Computed values

When AuCuCs2F8 [Immm, #71] is calculated with r2SCAN shifted to the HSE06 gap, the absorption threshold for vertical transitions at α = 1 μm⁻¹ is 3.51 eV, the theoretical onset energy in excess of the band gap E_g is 0.02 eV, the absorption threshold for vertical transitions at α = 10 μm⁻¹ is 3.57 eV, the direct optical absorption coefficient α at λ = 589 nm is 0.00 per μm and the maximum theoretical PV efficiency for a 0.5-micrometer-thick absorber (direct absorption only) is 0.6 %.

We ran HSEsol on Ni4FeGe3 [P4/mmm, #123] and found that its theoretical bandgap is 0.0 eV.

We ran r2SCAN meta-GGA on NaPF6·H2O [Pnna, #52] and found that its modulus of the hydrogen nuclear quadrupole coupling e²Qq/h is 0.286 MHz, its highest ν_NQR(H) is 0.223 MHz, its P-site V_zz is 0.30 ×10²¹ V/m², its η of the EFG at P is 0.78, its O-site V_zz is -15.2 ×10²¹ V/m² and its η of the EFG at O is 0.79.

We ran r2SCAN meta-GGA on alpha-sodium alanate (evaluated at temperature T = 300 K) and found that its κ_L is 2.9 W m-1 K-1, its isotopically pure lattice thermal conductivity is 2.9 W m-1 K-1, its lattice thermal conductivity at a grain size of 100 nm is 2.6 W m-1 K-1, its lattice thermal diffusivity (D_lat) is 1.5 mm²/s, its C_V per unit volume is 1.89 MJ/(m³ K) and its anharmonic linewidth/frequency (heat-capacity-weighted, %) is 2.9.

We ran PET-MAD-S 1.6 (machine-learned potential) on InV2 [I4/mmm, #139] and found that its incompressibility is 142 GPa.

We ran r2SCAN+rVV10 on orthorhombic tin selenide [Pnma, #62] and found that its convex hull distance ΔE_hull is 0.0 meV/atom, its crystal binding energy relative to isolated atoms is 3.56 eV atom⁻¹, its density is 6.04 g cm⁻³ and its DFT+SOC formation energy is -0.469 eV atom⁻¹. Experimentally, it has a cohesive energy of 619 kJ/mol (heats of formation), a density of 6.179 g/cm³ and a formation enthalpy of -91 kJ/mol, or -0.47 eV/atom (298 K, thermochemical tables).

When Au2ScCa [P4/mmm, #123] is calculated with r2SCAN meta-GGA, the plasma energy is 5.45 eV, the rms Fermi velocity ⟨v_F²⟩^(1/2) is 5.98 ×10⁵ m/s, the ρλ is 10.6 ×10⁻¹⁶ Ω m², the lowest plasma frequency ω_p is 4.88 eV, the Drude plasma energy (maximum over directions) is 5.72 eV and the electrical resistivity times electron mean free path (ρ·λ) for transport along the best axis is 10.3 ×10⁻¹⁶ Ω m².

We ran r2SCAN+rVV10 with HSE06 band edges on a film of orthorhombic BiInO3(100) on orthorhombic KO(110) and found that its valence band lineup (film measured from the substrate) is -0.834 eV.

We ran r2SCAN+U on Fe2HoBaO5 [Pmma, #51] (remark: 4f levels left out; 4f moments left out) and found that its linear pressure coefficient of E_g is -19.1 meV/GPa, its theoretical dE_g/d ln V is 2.65 eV, its theoretical a_V (lowest direct gap) is 2.75 eV, its slope of ln(magnetic moment) vs. ln(volume) is 0.17 and its bulk modulus is 139 GPa.

When Ni4Sb3Te2 [P63/mmc, #194] is calculated with r2SCAN meta-GGA, the density is 8.00 g cm⁻³, the formation energy with respect to competing phases is 4 meV/atom, the crystal binding energy relative to isolated atoms is 3.68 eV atom⁻¹ and the density of states at the Fermi level is 0.41 per eV per atom.

When the trigonal SiTe2(0001)/2H delafossite AgAlO2(11-20) interface is calculated with r2SCAN+rVV10 (remark: this method failed a lab check: work of separation), the W_sep is 0.457 J/m^2.

When Zn3MgS2Te2 [C2, #5] (+1.6% uniaxial strain parallel to [100]) is calculated with r2SCAN meta-GGA, the total energy per atom referenced to zero strain is 1.120 meV/atom and the tension-positive uniaxial stress is 0.918 GPa.

When a chlorine-for-oxygen substitution (Cl_O) in Ti3HfO8 [P-1, #2] (Wyckoff position 2i (0.42, 0.63, 0.65)) is calculated with r2SCAN with HSE06 band edges (remark: further charges may be stable), the zero-phonon line for hole capture in charge state 0 is 3.52 eV, the reorganization energy for hole capture by the q = 0 defect is 0.53 eV, the avg. phonon energy (h⁺ capture at q = 0) is 81 meV, the lower-bound Huang-Rhys factor for capture of a hole by the defect with charge 0 is 6.6, the classical barrier for nonradiative hole capture in charge state 0 is 4.20 eV and the vertical emission energy for radiative hole capture by the 0 state is 2.99 eV.

When a film of tetragonal ZnSnAs2(100) on cubic CuBr(100), fit 2 is calculated with r2SCAN+rVV10 with dielectric-dependent hybrid r2SCAN band edges (remark: not checked against measurements), the valence band lineup (film measured from the substrate) is 1.34 eV and the conduction band lineup (film measured from the substrate) is -0.71 eV.

We ran r2SCAN+rVV10 on C4H12I5N [C2/c, #15] and found that its convex hull distance ΔE_hull is 72 meV/atom, its crystal binding energy relative to isolated atoms is 3.41 eV atom⁻¹, its density is 3.24 g cm⁻³ and its DFT+SOC formation energy is -0.183 eV atom⁻¹.

We ran r2SCAN+rVV10 on Cu2LaCa2Ge2 [R-3m, #166] and found that its absorption cross section per particle volume (C_abs/V) for a small sphere immersed in water, 400 to 700 nm is 24 μm²/μm³ and its absorption cross section per particle volume (C_abs/V) for a small sphere immersed in water, 700 to 1350 nm is 8.5 μm²/μm³.

When BiFrBr6 [R-3, #148] is calculated with r2SCAN meta-GGA, the CBM effective mass is 1.49 m0.

We ran r2SCAN+SOC on AlGaAg2O4 [P-3m1, #164] and found that its Seebeck coefficient S of the undoped material at 900 K is -468 μV K⁻¹.

When GaPdSc [Pnma, #62] is calculated with r2SCAN meta-GGA, the percent change in lattice parameter a per 1% change in volume is 0.64, the percent change in lattice parameter b per 1% change in volume is 0.20 and the Δc/c_0 in percent at a ΔV/V_0 of 1% is 0.16.

We ran r2SCAN+rVV10 and r2SCAN on CdMgSe2 [Cm, #8] and found that its longitudinal e_max is 0.37 C/m2, its max. longitudinal piezo coefficient d is 8.8 pC/N, its largest shear component of the piezoelectric strain tensor is 13.6 pC/N, its magnitude of the hydrostatic piezoelectric strain constant is 0.3 pC/N, its maximum longitudinal piezoelectric voltage coefficient is 112 mV m/N and its largest squared thickness coupling factor is 2.2 %.

We ran OFR2 on Ta2PtTe5Se [Cm, #8] and found that its density of states within about 0.2 eV of the Fermi energy is 0.225 states/eV per atom.

When Sm incorporated on the Ag sublattice in Ag10Si4O13 [P-1] (2i site, fractional coordinates 0.21, 0.17, 0.56, in equilibrium with the competing phases the host would decompose into) is calculated with r2SCAN with HSE06 band edges (remark: further charges may be stable), the midgap formation energy is 1.29 eV.

When MgSc2Y [Immm, #71] is calculated with r2SCAN meta-GGA, the distance between the nearest scandium and magnesium atoms is 3.08 Å and the distance between the nearest yttrium and magnesium atoms is 3.22 Å.

We ran HSEsol on ZnMg5S2Te4 [P3m1, #156] and found that its theoretical bandgap is 2.4 eV.